Compound; Space group; Case; lab value; Method; Remark; Result
TiMnCo6; P4/mmm; +1.5% biaxial strain in the (001) plane; -; PBEsol+DMFT; -; electronic heat capacity coefficient γ 46.448 mJ/(mol K²)
monoclinic WTa; No. 8; -; -; r²SCAN; -; "energy above hull 13 meV/atom; cohesive energy 8.06 eV/atom; states at Fermi level 0.69 per eV per atom; unenhanced Sommerfeld coefficient 3.26 mJ/(mol K²); density 17.98 g/cm³; formation energy with spin-orbit coupling -0.091 eV/atom"
L12 Co3Ta; No. 221; -; -; PBEsol+DMFT; -; electronic heat capacity coefficient γ 11.164 mJ/(mol K²)
melt-quenched amorphous Ge32Se44S24; -; -; -; r2SCAN+rVV10; a learned potential made the glass; "vibrational entropy at 300 K 4.35 k_B per atom; zero-point energy 33.9 meV/atom"
HfCuZn11; C2/m; -; -; r²SCAN; -; "energy above hull 3 meV/atom; cohesive energy 2.17 eV/atom; states at Fermi level 0.19 per eV per atom; unenhanced Sommerfeld coefficient 5.9 mJ/(mol K²); density 8.63 g/cm³; formation energy with spin-orbit coupling -0.133 eV/atom"
tetragonal Pd4BaSbAs2; No. 123; -; -; r²SCAN; -; "energy above hull 56 meV/atom; cohesive energy 3.99 eV/atom; states at Fermi level 0.47 per eV per atom; unenhanced Sommerfeld coefficient 8.80 mJ/(mol K²); density 8.44 g/cm³; formation energy with spin-orbit coupling -0.644 eV/atom"
ScPtIn; P-62m; -; -; r²SCAN; -; "isochoric heat capacity (50 K) 29.7 J/(mol K); isochoric heat capacity (100 K) 55.2 J/(mol K); isochoric heat capacity (200 K) 68.7 J/(mol K); isochoric heat capacity (298 K) 72.0 J/(mol K); isochoric heat capacity (600 K) 74.1 J/(mol K); isochoric heat capacity (1000 K) 74.7 J/(mol K)"
tetragonal CoFeCaP2; No. 119; -; -; PBEsol+DMFT; -; electronic heat capacity coefficient γ 9.130 mJ/(mol K²)
hexagonal Mo3InSe3; No. 176; -; Sommerfeld coefficient = 0.91 mJ/(mol K²) for In2Mo6Se6 (with about 5% of the In missing, from 1.3 to 10 K, by relaxation calorimetry, on a single crystal); r2SCAN+rVV10; -; "energy above hull 6 meV/atom; cohesive energy 4.61 eV/atom; states at Fermi level 0.015 per eV per atom; unenhanced Sommerfeld coefficient 0.28 mJ/(mol K²); density 6.92 g/cm³"
tetragonal MnCuRbTe2; No. 119; -; -; r2SCAN+rVV10; -; "vibrational entropy (50 K) 45.5 J/(mol K); vibrational entropy (100 K) 105.0 J/(mol K); vibrational entropy (200 K) 181.5 J/(mol K); vibrational entropy (298 K) 229.5 J/(mol K); vibrational entropy (600 K) 315.5 J/(mol K); vibrational entropy (1000 K) 379.0 J/(mol K)"
tetragonal Sn2Co2Sr; No. 139; -; -; PBEsol+DMFT; -; electronic heat capacity coefficient γ 11.740 mJ/(mol K²)
orthorhombic IrRu2O7; No. 62; -; -; PET-OMat, harmonic, on a structure that the potential relaxed and DFT didn't; -; "ratio of the lowest phonon gap's upper edge to its lower (1 if there is no gap) by a learned potential 1.03; zero-point energy by a learned potential 72.4 meV per atom; vibrational entropy at 298 K by a learned potential 166 J/(mol K)"
tetragonal Al4CuFe3; No. 139; double counting: fixed, bands: r2scan, kelvin: 600; -; r2SCAN+DMFT at 600 K with a fixed double counting; -; "magnetic ions' share of the states at the poorer edge of the gap by DMFT, taken as 0 if there is no gap or a wide band sets it 0.00 %; electronic heat capacity coefficient by DMFT 32 mJ/(mol K²)"
tetragonal Bi3AuPd12; No. 123; -; -; r²SCAN; -; "energy above hull 0.0 meV/atom; cohesive energy 3.93 eV/atom; states at Fermi level 0.27 per eV per atom; unenhanced Sommerfeld coefficient 10.4 mJ/(mol K²); density 12.98 g/cm³; formation energy with spin-orbit coupling -0.171 eV/atom"
LaRhPdGe2; P4/nmm; -; -; r2SCAN, harmonic; -; "ratio of the lowest phonon gap's upper edge to its lower (1 if there is no gap) by r2SCAN 1; zero-point energy by r2SCAN 26.6 meV per atom; vibrational entropy at 298 K by r2SCAN 185.0 J/(mol K)"
tetragonal VGe2; No. 139; -; -; PBEsol+DMFT; -; electronic heat capacity coefficient γ 3.654 mJ/(mol K²)
tetragonal AlWTi2; No. 123; -; -; PBEsol+DMFT; -; electronic heat capacity coefficient γ 6.000 mJ/(mol K²)
hexagonal Al2BaO4; No. 173; -; Al2BaO4 (hexagonal, P63): standard entropy = 148.5 J/(mol K) (298 K); r²SCAN; -; "vibrational entropy (50 K) 14.7 J/(mol K); vibrational entropy (100 K) 42.7 J/(mol K); vibrational entropy (200 K) 94.5 J/(mol K); vibrational entropy (298 K) 138.6 J/(mol K); vibrational entropy (600 K) 238.0 J/(mol K); vibrational entropy (1000 K) 321.3 J/(mol K)"
tetragonal Pt7V; No. 139; -; -; r²SCAN; -; "energy above hull 21 meV/atom; cohesive energy 5.85 eV/atom; states at Fermi level 1.18 per eV per atom; unenhanced Sommerfeld coefficient 22.16 mJ/(mol K²); density 19.58 g/cm³; formation energy with spin-orbit coupling -0.285 eV/atom"
tetragonal GaPd4Sr2As3; No. 115; -; -; r²SCAN; -; "energy above hull 66 meV/atom; cohesive energy 3.97 eV/atom; states at Fermi level 0.56 per eV per atom; unenhanced Sommerfeld coefficient 13.2 mJ/(mol K²); density 7.51 g/cm³"
monoclinic Sn3Au5La2; No. 15; -; -; r²SCAN; -; "energy above hull 20 meV/atom; cohesive energy 4.12 eV/atom; states at Fermi level 0.45 per eV per atom; unenhanced Sommerfeld coefficient 10.6 mJ/(mol K²); density 11.26 g/cm³; formation energy with spin-orbit coupling -0.662 eV/atom"
Ba4Al3Ge5; P-6m2; -; -; r²SCAN; -; "energy above hull 34 meV/atom; cohesive energy 3.76 eV/atom; states at Fermi level 0.41 per eV per atom; unenhanced Sommerfeld coefficient 11.6 mJ/(mol K²); density 4.85 g/cm³"
monoclinic Ga4Au5Ni; No. 12; -; -; r²SCAN; -; "energy above hull 30 meV/atom; cohesive energy 3.51 eV/atom; states at Fermi level 0.35 per eV per atom; unenhanced Sommerfeld coefficient 8.2 mJ/(mol K²); density 12.6 g/cm³; formation energy with spin-orbit coupling -0.200 eV/atom"
tetragonal FeMnCaC2; No. 119; -; -; r²SCAN; -; "energy above hull 148 meV/atom; cohesive energy 5.06 eV/atom; states at Fermi level 0.44 per eV per atom; unenhanced Sommerfeld coefficient 5.20 mJ/(mol K²); density 4.83 g/cm³"